Computed values

| crystal | space group | case | method | remark | result | measured |
|---|---|---|---|---|---|---|
| CsCaCrCl6 | P312 | - | r²SCAN+U+rVV10 | - | mean atomic volume 32 Å^3/atom | - |
| BaSr3Pd | Pm-3m, #221 | - | r2SCAN meta-GGA | - | density of states at the Fermi level 0.58 per eV per atom | - |
| dolomite CaMgC2O6 | R-3 | +0.8% uniaxial strain along [11-20] | HSE06 hybrid DFT | - | me* 1.56 m_0 | - |
| Sr7H12Cl2 | P-6, #174 | holes | HSE06 + SOC | - | 600 K Seebeck coefficient when doped to 1e+18 carriers per cubic centimeter 784 μV/K; 600 K Seebeck coefficient when doped to 1e+19 carriers per cubic centimeter 586 μV/K; 600 K Seebeck coefficient when doped to 1e+20 carriers per cubic centimeter 387 μV/K; 600 K Seebeck coefficient when doped to 1e+21 carriers per cubic centimeter 189 μV/K | - |
| MoCr4 | I4/m, #87 | - | WC | doubtful: it includes the strain energy of another functional's geometry | ΔEf 0.1 eV per atom | - |
| (111)-oriented Y3ScO6 surface | Ia-3, #206 | top layer 3 O, then 3 O and 3 O | r2SCAN meta-GGA | - | E_surf 1.1 J m⁻² | - |
| Cu2CdSnTe4(001) (I-42m)/MgSe(100) (Fm-3m) | - | - | r²SCAN+rVV10 | - | ideal work of separation 0.362 J m⁻²; minimum distance across the interface d_min 2.46 Å; interfacial dipole energy 0.442 eV | - |
| La2NiRh | P21/m, #11 | - | r2SCAN meta-GGA | - | 5d-projected electron count per La site in the occupied bands 2.2; centroid of the occupied La 5d PDOS (EF = 0) -2.17 eV; 4f-projected electron count per La site in the occupied bands 0.2; centroid of the occupied La 4f PDOS (EF = 0) -1.79 eV; 3d-projected electron count per Ni site in the occupied bands 8.9; centroid of the occupied Ni 3d PDOS (EF = 0) -1.69 eV | - |
| CaPdSn2 | Cmcm, #63 | P = 2 GPa | PBEsol+DMFT | - | largest long-lived d-shell local moment in the paramagnetic state 0.000 μ_B; largest unscreened (instantaneous) d-shell local moment 0.659 μ_B; mass enhancement factor 1.004 | - |
| Pt3In4 | R-3m, #166 | - | r2SCAN meta-GGA | - | calculated energy gap 0.0 eV | - |
| (10-10)-oriented NiAs-type titanium arsenide surface | P63/mmc, #194 | top layer As, then 2 Ti | r2SCAN meta-GGA | - | E_surf 1.3 J m⁻² | - |
| NdCoSb3 | Pbcm | - | r2SCAN meta-GGA | - | mean Bader charge on neodymium atoms 1.51 e; mean Bader charge on cobalt atoms -0.23 e; mean Bader charge on antimony atoms -0.43 e | - |
| TlSbF6 (thallium hexafluoroantimonate) | R-3m, #166 | conduction-band electrons | HSE06 + SOC | - | 900 K Seebeck coefficient when doped to 1e+18 carriers per cubic centimeter -718 μV/K; 900 K Seebeck coefficient when doped to 1e+19 carriers per cubic centimeter -520 μV/K; 900 K Seebeck coefficient when doped to 1e+20 carriers per cubic centimeter -324 μV/K; 900 K Seebeck coefficient when doped to 1e+21 carriers per cubic centimeter -143 μV/K | - |
| MgSnN2 (magnesium tin nitride) | I-42d, #122 | holes | r²SCAN + SOC | - | 900 K Seebeck coefficient when doped to 1e+18 carriers per cubic centimeter 824 μV/K; 900 K Seebeck coefficient when doped to 1e+19 carriers per cubic centimeter 627 μV/K; 900 K Seebeck coefficient when doped to 1e+20 carriers per cubic centimeter 429 μV/K; 900 K Seebeck coefficient when doped to 1e+21 carriers per cubic centimeter 235 μV/K | - |
| SrIn2P2 | P21/m, #11 | - | r²SCAN+rVV10 | - | mean atomic volume 26 Å^3/atom | SrIn2P2 (P63/mmc): volume 25.86 Å³/atom (90 K, diffraction) |
| CaAu3Sn2 | C2/m | - | r2SCAN meta-GGA | - | spectral reflectance R(λ) at 450 nm 58 %; spectral reflectance R(λ) at 550 nm 62 %; spectral reflectance R(λ) at 633 nm 66 %; spectral reflectance R(λ) at 650 nm 66 % | - |
| La2PtIn | Cmcm | - | r2SCAN meta-GGA | - | imaginary dielectric function ε2 (interband only) at 0.5 eV 71; imaginary dielectric function ε2 (interband only) at 0.75 eV 53; imaginary dielectric function ε2 (interband only) at 1 eV 33; imaginary dielectric function ε2 (interband only) at 1.25 eV 24; imaginary dielectric function ε2 (interband only) at 1.5 eV 19; imaginary dielectric function ε2 (interband only) at 2 eV 14 | - |
| SrSc2MgAu4 | R-3m | - | r2SCAN meta-GGA | metallic, and in good metals electrons carry most of the heat | bulk-to-shear modulus ratio 2.30; P-wave velocity VP 3.16 km s⁻¹; transverse sound velocity 1.66 km s⁻¹; Debye-averaged speed of sound 1.85 km s⁻¹; Debye characteristic temperature 197 K; minimum lattice thermal conductivity 0.46 W m⁻¹ K⁻¹ | - |
| SnC2O4 (tin(II) oxalate) | C2/c, #15 | - | r²SCAN+rVV10 | - | mean atomic volume 13 Å^3/atom | - |
| AgHf2S4 | Fd-3m, #227 | - | r2SCAN meta-GGA | - | N(EF) with SOC 0.46 per eV per atom | - |
| Fr2LiYbBr6 | Fm-3m | - | r²SCAN+rVV10 | One compound that might be among its lowest competing phases, Fr3YbBr6 (structure by analogy, space group C2/c, with 40 atoms in its primitive cell), went uncalculated, so the energy above the hull may be too low | hull distance 0.0 meV per atom | - |
| ReSi/Si(111), with Al segregated at the interface | - | - | r2SCAN meta-GGA | - | areal energy density of the interface 0.75 J m⁻² | - |
| CaIr2GeSi | I4mm, #107 | - | r2SCAN meta-GGA | - | modulus of rigidity (G) 87.9 GPa; Young's modulus of elasticity 218 GPa; Poisson's ratio σ 0.24; ρ_calc 10.1 g/cm³; incompressibility K 138 GPa; elastic anisotropy (universal index) 0.23 | - |
| Cu3TaS2Te2 | Cmm2, #35 | +3% uniaxial deformation along [010] | DFT (PBEsol) | - | frequency of the lowest Γ-point optical mode (negative values denote imaginary frequencies) 67.68 1/cm; ε∞ (isotropic average) 8.180; orientationally averaged refractive index in the long-wavelength limit 2.860 | - |